Simulation summary

compound, symmetry, case, method, remark, result, measured
LiGaCl4, P21/c, "(010) surface, ending in Li over Cl, from the bulk band edges", HSE06, -, conduction band minimum below the vacuum level 2.83 eV, -
tetragonal Cs2RhF5, P4/mmm, -, r²SCAN, -, D_calc 4.416 g/cm³; mean NN distance 2.267 Å; lattice constant a 6.567 Å; unit-cell parameter c 4.043 Å; F-site bond distance averaged over the first neighbor shell 1.996 Å, -
rhombohedral CsMo6Se7, R-3, -, r²SCAN, "metallic, and in good metals electrons carry most of the heat", P-wave velocity V_P 2.88 km/s; minimum lattice contribution to the thermal conductivity 0.38 W/m-K, -
monoclinic HfO2, P21/c, Ba on Hf's site, HSE06, -, total magnetization for charge state q = -2 0 Bohr magnetons, -
rhombohedral ScIn3Se6, R3, -, HSE06, -, calculated direct gap E_g^dir 1.35 eV, -
tetragonal CdCrSn, P4/nmm, -, PBEsol+DMFT, -, maximum long-time d-shell magnetic moment in the paramagnetic phase 4.018 Bohr magnetons; largest unscreened (instantaneous) d-shell local moment 4.155 Bohr magnetons, -
rhombohedral Sc2Rh4ZnIn, R-3m, -, r²SCAN, -, imaginary part of the dielectric constant due to interband transitions at 3 eV 11; imaginary part of the dielectric constant due to interband transitions at 5 eV 11, -
monoclinic MnRh4Zn5, C2/m, -, r²SCAN, -, resistivity–mean free path product along the worst axis 25.2 ×10⁻¹⁶ Ω m², -
ZnBeSi2N4, I-4, "N vacancy, in the growth that favours it most", r²SCAN with HSE06 band edges, further charges may be stable, formation energy with the Fermi level at midgap 2.50 eV, -
monoclinic BaCaWF7, P2_1/c, -, HSE06, -, calculated bandgap energy 3.80 eV, -
LaCu2In2, P4/nmm, (111) surface, r²SCAN+rVV10, -, surface energy 1.25 J m⁻², -
TaAlCoCu3, R3m, -, r²SCAN, -, DOS within ~0.4 eV of E_F 0.454 states/eV per atom, -
orthorhombic LiBaNdS3, Pnma, -, r²SCAN+rVV10 shifted to the HSE06 gap, 4f levels left out, calculated absorption edge offset above E_g 0.44 eV; threshold energy for direct absorption of 10 per micrometer 4.01 eV; direct-transition absorption coefficient α(589 nm) 0.00 per μm; η_max of an ideal 0.5 μm thick solar cell (direct transitions only) 3.4 %, -
AuPd2In, P4/mmm, -, MS0, -, E_f -0.48 eV/atom, -
rhombohedral PtBr2, R-3m, -, r²SCAN+rVV10, -, cell volume per atom 27.0 Å³/atom, -
hexagonal MgCo3B2, P6_422, -, r²SCAN, "metallic, and in good metals electrons carry most of the heat", ratio of bulk modulus to shear modulus 2.26; P-wave velocity V_P 7.08 km/s; transverse wave speed c_T 3.74 km/s; mean sound velocity v_m 4.18 km/s; Debye temperature T_D 580 K; minimum lattice contribution to the thermal conductivity 1.8 W/m-K, -
orthorhombic SrLaGaO4, Cmcm, H_i, "the study of a defect (r²SCAN, against HSE06's band edges)", -, "defect formation energy E_f (E_F at midgap, most favorable chemical potentials) 0.63 eV", -
monoclinic SrLaAuTe3, P2_1/m, -, r²SCAN+rVV10, -, E_f -1.43 eV/atom, -
cubic MgHfPtZn, F-43m, at 5 GPa, r²SCAN, -, frequency of the lowest Γ-point optical mode (negative values denote imaginary frequencies) 105.3 cm-1, -
Sc4As3Se, Cmmm, on the lattice of Sc4As3S, HISS+SOC, -, DOS within ~0.2 eV of E_F 0.179 states/eV per atom, -
triclinic Tl3MnBr6, P-1, -, r²SCAN+U+rVV10, -, E_above_hull 48 meV per atom; D_calc 6.07 g/cm³; ΔH_f (incl. SOC) -0.896 eV/atom, -
CuRuTeO6, C2/c, at 300 K, r²SCAN, -, upper cut-off frequency enclosing 50% of the integrated spectral thermal conductivity κ(ω) 65 cm-1; upper cut-off frequency enclosing 90% of the integrated spectral thermal conductivity κ(ω) 210 cm-1, -
monoclinic V6BC3, P2_1/m, -, r²SCAN, -, imaginary part of the dielectric constant due to interband transitions at 0.5 eV 63; imaginary part of the dielectric constant due to interband transitions at 0.75 eV 50; imaginary part of the dielectric constant due to interband transitions at 1 eV 41; imaginary part of the dielectric constant due to interband transitions at 1.25 eV 36; imaginary part of the dielectric constant due to interband transitions at 1.5 eV 32; imaginary part of the dielectric constant due to interband transitions at 2 eV 25, -
trigonal SrYPt2P2, P-3m1, -, r²SCAN, -, Drude plasma frequency 4.05 eV; Fermi-surface rms average of v_F 8.52 ×10⁵ m/s; interconnect figure of merit ρλ 26.0 ×10⁻¹⁶ Ω m²; lowest plasma frequency ω_p 0.57 eV; maximum plasma frequency 4.94 eV; ρ_0λ along the best axis 17.4 ×10⁻¹⁶ Ω m², -
hexagonal HoRh3B2, P6/mmm, -, r²SCAN, -, width of the hyperbolic region 0.00 eV; avg. Im ε_inter for λ from 800 to 2500 nm 32, -
Si15As11, P2/m, (001) surface, r²SCAN, -, surface energy 0.31 J m⁻², -
KAg2VBr6, P1, -, r²SCAN+U+rVV10, -, E_above_hull 51 meV per atom; D_calc 4.62 g/cm³, -
orthorhombic K2Zn3Se4, Ibam, -, DD-r²SCANH with spin-orbit coupling, -, calculated bandgap energy 3.61 eV, "K2Zn3Se4 (P2/c): band gap = 2.97 eV (powder, diffuse reflectance)"
tetragonal Au2AgAl, P4/mmm, -, r²SCAN, "metallic, and in good metals electrons carry most of the heat", ratio of bulk modulus to shear modulus 4.35; P-wave velocity V_P 3.60 km/s; transverse wave speed c_T 1.51 km/s; mean sound velocity v_m 1.71 km/s; Debye temperature T_D 199 K; minimum lattice contribution to the thermal conductivity 0.57 W/m-K, -
Cs3Pm3NpS8, R-3m, -, r²SCAN+rVV10, -, Bader volume averaged over Cs sites 37.1 Å3; Bader volume averaged over Pm sites 18.7 Å3; Bader volume averaged over Np sites 19.3 Å3; Bader volume averaged over S sites 33.9 Å3, -
Fe5AlSi4, P4/mmm, -, r²SCAN, -, Re ε_r at 633 nm wavelength 12; imaginary permittivity ε″ at 633 nm 16, -
tetragonal Ag2CoF6, P4_2/mnm, -, r²SCAN+U, -, D_calc 5.16 g/cm³, -